BeAl2O4 (Pnma) by HSE06 hybrid DFT => second-order elastic constant C<sub>33</sub> 533 GPa, second-order elastic constant C<sub>44</sub> 149 GPa, second-order elastic constant C<sub>66</sub> 147 GPa
Sc<sub>2</sub>Rh<sub>5</sub>GeB<sub>2</sub> (P4/mbm, no. 127) by r2SCAN meta-GGA => average net Bader charge per Sc atom 1.65 e, average net Bader charge per Rh atom -0.63 e, average net Bader charge per Ge atom 0.16 e, average net Bader charge per B atom -0.17 e
1T-Gd<sub>2</sub>CBr<sub>2</sub> by r²SCAN+rVV10 shifted to the HSE06 gap => long-wavelength limit of the optical refractive index n<sub>∞</sub> 2.80, electronic contribution to the dielectric constant 7.84, index of refraction n for 589 nm light 2.56, long-wavelength Δn 0.475, optical anisotropy Δn (589 nm) 0.219, absorption threshold for vertical transitions at α = 1 μm⁻¹ 1.05 eV
potassium titanium fluoride (K<sub>2</sub>TiF<sub>6</sub>) (P-3m1, no. 164), (10-10)-oriented surface, K termination above F by r2SCAN meta-GGA => azimuthally averaged tensile surface stress 0.1 N/m
thallium technetium fluoride (TlTcF<sub>6</sub>) (R-3m, no. 166) by r²SCAN shifted to the HSE06 gap => long-wavelength limit of the optical refractive index n<sub>∞</sub> 1.84, electronic contribution to the dielectric constant 3.38, index of refraction n for 589 nm light 1.82, long-wavelength Δn 0.150, optical anisotropy Δn (589 nm) 0.144, absorption threshold for vertical transitions at α = 1 μm⁻¹ 1.91 eV
BaSbAsO6 (P312) by r2SCAN meta-GGA => Ba RMS displacement per axis at 298 K 0.092 Å, Sb RMS displacement per axis at 298 K 0.068 Å, As RMS displacement per axis at 298 K 0.069 Å, O RMS displacement per axis at 298 K 0.088 Å
In9SnTe6 (I4/m) by r²SCAN+rVV10 => reflectance at 450 nm 61 %, reflectance at 550 nm 63 %, reflectance at 633 nm 63 %, reflectance at 650 nm 63 %
CsNdP<sub>4</sub>O<sub>12</sub> (P2<sub>1</sub>, no. 4), (001)-oriented surface, O termination above P and O by r2SCAN meta-GGA => vertical relaxation of surface oxygen (negative towards the centre of the slab) -0.04 Å
Co<sub>2</sub>GeF<sub>8</sub> (P-1, no. 2) by r²SCAN+U => F 2p orbital occupancy per atom 5.7, VBM-referenced center of mass of the occupied F 2p partial DOS -3.86 eV
Os<sub>3</sub>H<sub>2</sub>C<sub>8</sub>O<sub>8</sub>S<sub>2</sub> (C2/c, no. 15), 189Os Mössbauer spectrum by r²SCAN+rVV10 => average Mössbauer isomer shift with respect to the iridium-189 source -0.09 mm/s
C<sub>18</sub>H<sub>15</sub>Cl<sub>2</sub>NO<sub>3</sub> (P-1, no. 2) by r²SCAN+rVV10 => avg. Bader vol. (C) 9.2 Å^3, avg. Bader vol. (H) 6.4 Å^3, avg. Bader vol. (O) 16.8 Å^3, avg. Bader vol. (N) 22.0 Å^3, avg. Bader vol. (Cl) 30.7 Å^3
Mg2TiSn (P4/mmm) by HSE06 hybrid DFT => elastic Debye temperature θ<sub>D</sub> 412.7 K
FeSb2O4 (P42/mbc) by r²SCAN+U => avg. Bader vol. (Fe) 9.3 Å^3, avg. Bader vol. (Sb) 23.2 Å^3, avg. Bader vol. (O) 14.0 Å^3
Ba<sub>2</sub>LuSi<sub>2</sub>O<sub>2</sub>S<sub>4</sub>F<sub>3</sub> (P4/mmm, no. 123) by PBEsol, at the ground state's structure => estimated energy of the trivalent cerium 5d state below the bottom of the conduction band 1.06 eV
Li<sub>2</sub>Ca<sub>11</sub>Si<sub>4</sub>S<sub>14</sub> (P-3m1, no. 164) by r²SCAN+rVV10 => net magnetization 0.00 μB/atom
CaAg<sub>2</sub>P<sub>4</sub>O<sub>12</sub> (P4/nbm, no. 125), temperature: 300 K by r2SCAN meta-GGA => cubic anharmonicity of the forces at classical thermal amplitudes as a percentage of the harmonic term 13, 4ph percentage of the scattering rate of heat-carrying modes 12, percentage contribution of tunneling to thermal conductivity 23
FeNi2 (Pnma) by r2SCAN meta-GGA => resistivity–mean free path product along the worst axis 12.8 ×10⁻¹⁶ Ω m², degree of spin polarization of the current 83 %
gamma-BiB<sub>3</sub>O<sub>6</sub> by r²SCAN shifted to the HSE06 gap with spin–orbit coupling => long-wavelength limit of the optical refractive index n<sub>∞</sub> 2.00, electronic contribution to the dielectric constant 3.99, index of refraction n for 589 nm light 2.04, long-wavelength Δn 0.060, optical anisotropy Δn (589 nm) 0.067, Abbe number (ν<sub>d</sub>) 31 [experiment: BiB3O6 (C2): refractive index = 1.7585 (single crystal, least principal value); BiB3O6 (monoclinic, C2): electronic permittivity = 2.9 (single crystal, along b, 300 K, polarized IR reflectivity)]
Sr<sub>2</sub>Au<sub>4</sub>ZnIn<sub>3</sub> intermetallic (P-4m2, no. 115) by r2SCAN meta-GGA => volumetric mass density 9.37 g/cm3
wurtzite-derived ZnTiN<sub>2</sub> by r2SCAN meta-GGA => principal component of the electric field gradient at the zinc site -0.79 ×10²¹ V/m², electric field gradient asymmetry η at the zinc nucleus 0.96, size of the Zn NMR quadrupolar coupling C<sub>Q</sub> 2.34 MHz, frequency of the uppermost Zn NQR line 0.622 MHz, principal component of the electric field gradient at the titanium site 1.36 ×10²¹ V/m², electric field gradient asymmetry η at the titanium nucleus 0.88
LaAsTe (100) (Pnma)/CdSe (10-10) (P6<sub>3</sub>mc) interface by r²SCAN+rVV10 => work of separation 0.800 J/m^2, shortest interfacial contact distance 2.62 Å, interface dipole Δ -1.97 eV
Ba<sub>4</sub>N<sub>12</sub>Te (R-3, no. 148) by r2SCAN meta-GGA => ħω_p 1.20 eV, rms electron group velocity at E<sub>F</sub> 1.60 ×10⁵ m/s, λ × ρ<sub>0</sub> 61.1 ×10⁻¹⁶ Ω m², min. plasma freq. 1.07 eV, maximum Drude plasma frequency 1.42 eV, ρ<sub>0λ</sub> along the best axis 43.1 ×10⁻¹⁶ Ω m²
Ag<sub>2</sub>ZnSn intermetallic (Cmmm, no. 65) by r2SCAN meta-GGA (remark: doubtful) => average band velocity magnitude at E<sub>F</sub> 10.20 10⁵ m/s
Ni<sub>2</sub>Al<sub>9</sub> intermetallic (P2<sub>1</sub>/c, no. 14) by r2SCAN meta-GGA => imaginary part of the interband dielectric function at 0.5 eV 112, imaginary part of the interband dielectric function at 0.75 eV 78, imaginary part of the interband dielectric function at 1 eV 66, imaginary part of the interband dielectric function at 1.25 eV 55, imaginary part of the interband dielectric function at 1.5 eV 47, imaginary part of the interband dielectric function at 2 eV 40